Computed values

compound	symmetry	method	theoretical band gap E<sub>g</sub> [eV]	measured
AsNiSe	P2<sub>1</sub>/c, No. 14	HSE06	0.00	-
Ba<sub>2</sub>O<sub>6</sub>ScTa	Pmm2, No. 25	MS2	1.60	Ba2O6ScTa (Fm-3m): band gap 4.66 eV (powder, diffuse reflectance)